cubic BaF$_2$(110)/cubic MgO(100) by r2SCAN+rVV10 with HSE06 band edges -> valence offset (film less substrate) -3.55 eV, conduction offset (film less substrate) -1.41 eV
Ti12In3Al (P4/mmm) by DFT-r2SCAN -> elastic constant (C11) 107 GPa, elastic constant (C12) 94.9 GPa, elastic constant (C13) 91.3 GPa, elastic constant (C33) 111 GPa, elastic constant (C44) 87.4 GPa, elastic constant (C66) 80.3 GPa
PtCuY$_2$Ba$_2$O$_8$ (Pnma) by DFT-r2SCAN -> energy above hull 0.0 meV/atom, cohesive energy 5.74 eV/atom, density 7.19 g/cm³, formation energy with spin-orbit coupling -2.562 eV/atom
Y6CuBi2 (P-62m) by r2SCAN+rVV10 (remark: metallic, and in good metals electrons carry most of the heat) -> bulk over shear modulus 1.72, longitudinal sound speed 4.01 km/s, transverse sound speed 2.30 km/s, mean sound speed 2.55 km/s, Debye temperature 250 K, minimum lattice thermal conductivity 0.52 W/(m K)
MgO (Fm$\bar{3}$m), Li dopant on a Mg site paired with an Al dopant on a Mg site by PBE0 -> binding energy (positive if they attract) (Al_Mg(+1) + Li_Mg(0) → Al_Mg–Li_Mg(+1)) 0.12 eV, binding energy (positive if they attract) (Al_Mg(+1) + Li_Mg(-1) → Al_Mg–Li_Mg(0)) 0.44 eV
Pr2NCl3 (Ibam), electrons by r2SCAN + SOC -> Seebeck coefficient at 300 K (doping 1e+18 per cm³) -611 μV/K, Seebeck coefficient at 300 K (doping 1e+19 per cm³) -413 μV/K, Seebeck coefficient at 300 K (doping 1e+20 per cm³) -225 μV/K, Seebeck coefficient at 300 K (doping 1e+21 per cm³) -79 μV/K
P-43m Cu3TaSe4(110) on I-42d CuGaS2(101) by r2SCAN+rVV10 with HSE06 band edges -> valence offset (film less substrate) 0.0128 eV, conduction offset (film less substrate) 0.224 eV
Pd$_4$Ca$_3$ (R$\bar{3}$) by DFT-r2SCAN -> mean Bader basin volume (Ca) 13.1 Å³, mean Bader basin volume (Pd) 26.3 Å³
Ag2MnAlTe4 (I-4), at 300 K by r2SCAN+rVV10 -> cubic forces at classical thermal displacements percent of harmonic 25, four phonon percent of heat carrying phonons scattering 28, tunnelling percent of conductivity 4
GaMn$_2$C (R3m) by DFT-r2SCAN -> largest spin moment within a sphere 2.39 μB [measured: GaMn2C (P63/mmc): ordered moment 1.51 μB (film, 150 nm, for Mn, 300 K, neutron diffraction)]
CaV1.75Al0.25O4 (P21/c), random alloy by r2SCAN+U -> mixing energy 4.8 meV/atom, interaction parameter 0.155 eV per shared site, density 4.54 g/cm³, volume above Vegard's law 0.1 %
tetragonal AlNaH$_4$ by DFT-r2SCAN -> energy of formation -0.21 eV per atom [measured: formation enthalpy -115.5 kJ/mol (298 K)]
F-43m ScPtSb(110) on Pnma YScO3(100) by r2SCAN+rVV10 -> work of separation 1.46 J/m², shortest distance across 1.88 Å, interface dipole 0.99 eV
CaBi2RuO8 (P2/m), at 300 K by DFT-r2SCAN -> cubic forces at classical thermal displacements percent of harmonic 16, four phonon percent of heat carrying phonons scattering 15, tunnelling percent of conductivity 9
AlKSe$_2$ (I4/mcm), +2.4% biaxial strain in the (001) plane by PBEsol+D3(BJ) (remark: doubtful) -> hole mass (harmonic mean over directions) 0.758 m_e
TaLiO$_2$ (P6$_3$/mmc), CB electrons by r2SCAN + SOC -> Seebeck coefficient at 600 K (doping 1e+18 per cm³) -739 μV/K, Seebeck coefficient at 600 K (doping 1e+19 per cm³) -541 μV/K, Seebeck coefficient at 600 K (doping 1e+20 per cm³) -346 μV/K, Seebeck coefficient at 600 K (doping 1e+21 per cm³) -166 μV/K